Simulation summary

Task: estimate the r2SCAN meta-GGA result for tetragonal CeRh2As2 (space group #129).
Answer: energy above the ground-state hull 0.0 meV atom⁻¹, cohesive energy Ec 5.15 eV atom⁻¹, DOS at the Fermi level 0.61 per eV per atom, Sommerfeld parameter γ from the bare DOS at EF 7.15 mJ/(mol K²) and density ρ 9.02 g/cc
Experiment gives it a Sommerfeld coefficient of 1000 mJ/(mol K²) (roughly, in a high magnetic field that suppresses superconductivity, in the limit of 0 K, from the heat capacity, on a single crystal).

Task: estimate the r2SCAN meta-GGA result for tetragonal Fe4NiRh3 (space group #139).
Answer: energy above the ground-state hull 63 meV atom⁻¹, cohesive energy Ec 5.10 eV atom⁻¹, DOS at the Fermi level 0.71 per eV per atom, Sommerfeld parameter γ from the bare DOS at EF 13.36 mJ/(mol K²) and density ρ 9.44 g/cc

Q: What does r2SCAN+rVV10 give for tetragonal Ba2Ga (space group #139)?
A: The energy above the ground-state hull is 22 meV atom⁻¹, the cohesive energy Ec is 2.82 eV atom⁻¹, the DOS at the Fermi level is 0.65 per eV per atom, the Sommerfeld parameter γ from the bare DOS at EF is 4.62 mJ/(mol K²) and the density ρ is 4.47 g/cc.

Q: What does r2SCAN meta-GGA give for Ca2NiRuGe2 (space group P-4m2)?
A: The energy above the ground-state hull is 27 meV atom⁻¹, the cohesive energy Ec is 4.38 eV atom⁻¹, the DOS at the Fermi level is 0.56 per eV per atom, the Sommerfeld parameter γ from the bare DOS at EF is 7.92 mJ/(mol K²) and the density ρ is 5.45 g/cc.

Task: estimate the r2SCAN meta-GGA result for full-Heusler Fe2TiSn.
Answer: energy above the ground-state hull 69 meV atom⁻¹, cohesive energy Ec 4.43 eV atom⁻¹, DOS at the Fermi level 0.55 per eV per atom, Sommerfeld parameter γ from the bare DOS at EF 5.20 mJ/(mol K²), density ρ 8.01 g/cc and energy of formation including the spin-orbit interaction -0.115 eV atom⁻¹

Q: What does r2SCAN meta-GGA give for orthorhombic ScRu2GaC (space group #63)?
A: The energy above the ground-state hull is 42 meV atom⁻¹, the cohesive energy Ec is 5.83 eV atom⁻¹, the DOS at the Fermi level is 0.42 per eV per atom, the Sommerfeld parameter γ from the bare DOS at EF is 4.90 mJ/(mol K²) and the density ρ is 7.74 g/cc.

Q: What does r2SCAN+rVV10 give for orthorhombic La2YSb3 (space group #71)?
A: The energy above the ground-state hull is 16 meV atom⁻¹, the cohesive energy Ec is 5.00 eV atom⁻¹, the DOS at the Fermi level is 0.09 per eV per atom, the Sommerfeld parameter γ from the bare DOS at EF is 1.32 mJ/(mol K²), the density ρ is 6.13 g/cc and the energy of formation including the spin-orbit interaction is -1.471 eV atom⁻¹.

Q: What does r2SCAN meta-GGA give for monoclinic LaMg3Si2 (space group #12)?
A: The energy above the ground-state hull is 47 meV atom⁻¹, the cohesive energy Ec is 3.46 eV atom⁻¹, the DOS at the Fermi level is 0.26 per eV per atom, the Sommerfeld parameter γ from the bare DOS at EF is 3.66 mJ/(mol K²) and the density ρ is 3.38 g/cc.

Q: What does r2SCAN meta-GGA give for monoclinic Zr5Fe (space group #12)?
A: The energy above the ground-state hull is 94 meV atom⁻¹, the cohesive energy Ec is 5.48 eV atom⁻¹, the DOS at the Fermi level is 1.02 per eV per atom, the Sommerfeld parameter γ from the bare DOS at EF is 14.34 mJ/(mol K²) and the density ρ is 6.72 g/cc.

Q: What does r2SCAN meta-GGA give for Ba3Fe2Sn7 (space group Cmmm)?
A: The energy above the ground-state hull is 192 meV atom⁻¹, the cohesive energy Ec is 3.52 eV atom⁻¹, the DOS at the Fermi level is 0.55 per eV per atom, the Sommerfeld parameter γ from the bare DOS at EF is 15.6 mJ/(mol K²), the density ρ is 6.49 g/cc and the energy of formation including the spin-orbit interaction is -0.332 eV atom⁻¹.

Task: estimate the r2SCAN meta-GGA result for tetragonal Mg2ZrIn4 (space group #139).
Answer: energy above the ground-state hull 0.0 meV atom⁻¹, cohesive energy Ec 2.94 eV atom⁻¹, DOS at the Fermi level 0.26 per eV per atom, Sommerfeld parameter γ from the bare DOS at EF 4.27 mJ/(mol K²) and density ρ 5.90 g/cc

Task: estimate the r2SCAN meta-GGA result for tetragonal La4IrIn3 (space group #123).
Answer: energy above the ground-state hull 67 meV atom⁻¹, cohesive energy Ec 4.40 eV atom⁻¹, DOS at the Fermi level 0.73 per eV per atom, Sommerfeld parameter γ from the bare DOS at EF 13.76 mJ/(mol K²), density ρ 7.88 g/cc and energy of formation including the spin-orbit interaction -0.638 eV atom⁻¹